{"formula": "RbZn₂(SeO₃)₂(OH)", "sg": "P1̄, #2", "xc": "r2SCAN", "density of states effective mass for electrons [m₀]": 4.7, "conduction-band effective DOS at 300 K [cm⁻³]": 2.5e+20, "energy separation between the two lowest conduction bands [eV]": 0.03, "hole effective mass [m₀]": 6.7, "density-of-states mass m_d* for holes [m₀]": 7.0, "effective valence band density of states (300 K) [cm⁻³]": 4.7e+20}
{"formula": "ordered Ga₀.₅Al₀.₅Sb", "sg": "I4̄2d, #122", "case": "Fe_Ga center", "xc": "r2SCAN+rVV10 with HSE06 band edges", "number of unpaired electrons per defect of charge 0": 5, "number of unpaired electrons per defect of charge -1": 4, "number of unpaired electrons per defect of charge -2": 3}
{"formula": "Ni₂AuSn₄(112̄0) slab", "sg": "R3̄m, #166", "case": "4.2 Å film", "xc": "BEEF-vdW", "remark": "doubtful", "density of states within about 0.2 eV of the Fermi energy [states/eV per atom]": 0.570}
{"formula": "PbFePuO₅", "sg": "C2/c, #15", "xc": "r2SCAN+U", "electron effective mass m_e* along the c direction [m₀]": 23}
{"formula": "MgTi4Pt5", "sg": "P4/mmm", "xc": "r2SCAN", "remark": "metallic, and in good metals electrons carry most of the heat", "bulk-to-shear modulus ratio": 2.05, "longitudinal wave speed c_L [km s⁻¹]": 4.94, "transverse acoustic velocity [km s⁻¹]": 2.68, "mean sound velocity v_m [km s⁻¹]": 3.00, "Θ_D [K]": 358, "minimal lattice thermal conductivity (k_min) [W m-1 K-1]": 0.93}
{"formula": "CaNiC", "sg": "P4₂/mmc, #131", "xc": "HSE06", "minimum optical phonon frequency ω_min at the Γ point (imaginary modes negative) [cm-1]": 101.1}
{"formula": "ordered Cd₀.₈Hg₀.₂Se", "sg": "I4̄, #82", "xc": "HSE06", "average volume per atom [Å³ per atom]": 29.1}
{"formula": "SrNbO₃", "sg": "R3̄c, #167", "xc": "SevenNet-0 (machine-learned potential)", "average volume per atom [Å³ per atom]": 13.6, "measured": "SrNbO3 (Pnma): volume = 13.07 Å³/atom (diffraction)"}
{"formula": "KCaP3O9", "sg": "P-6c2", "case": "electrons", "xc": "HSE06 with spin–orbit coupling", "peak thermoelectric power factor per relaxation time at 300 K [×10¹⁰ W/(m K² s)]": 3.0, "peak thermoelectric power factor per relaxation time at 900 K [×10¹⁰ W/(m K² s)]": 16}
{"formula": "MnPtTeO6", "sg": "P-31c", "case": "at 300 K", "xc": "r2SCAN+U", "κ-weighted median phonon group velocity for transport along the least conductive direction [km s⁻¹]": 1.8, "median τ_ph (heat carriers, lowest-κ direction) [ps]": 22}
{"formula": "MoMg6", "sg": "Fm-3m", "xc": "LDA", "average volume per atom [Å³ per atom]": 21.2}
{"formula": "BaTi₆O₁₃", "sg": "P1̄, #2", "xc": "r2SCAN shifted to the HSE06 gap", "long-wavelength refractive index": 2.27, "high-frequency dielectric constant": 5.13, "n at 589 nm": 2.35, "birefringence Δn at long wavelengths": 0.056, "optical birefringence at 589 nm": 0.062, "Abbe coefficient": 21}
{"formula": "MgPtZn₂", "sg": "Pmmn, #59", "xc": "r2SCAN", "spectral reflectance R(λ) at 450 nm [%]": 40, "spectral reflectance R(λ) at 550 nm [%]": 66, "spectral reflectance R(λ) at 633 nm [%]": 73, "spectral reflectance R(λ) at 650 nm [%]": 73}
{"formula": "MgTe", "sg": "P42/mnm", "case": "at 300 K", "xc": "r2SCAN+rVV10", "cubic-to-harmonic force ratio in percent at classical thermal displacements": 24, "percent of heat-carrying phonon scattering due to four-phonon processes": 19, "tunnelling contribution as a percentage of thermal conductivity": 2}
{"formula": "SrTiF₆·2H₂O", "sg": "P2₁/c, #14", "xc": "r2SCAN", "constant-volume specific heat capacity at 298 K [J/(g K)]": 0.842}
{"formula": "Sc₂PTe", "sg": "P6₃/mmc, #194", "xc": "r2SCAN", "wavelength of the reflectance dip [nm]": 480, "reflectance at the dip [%]": 32}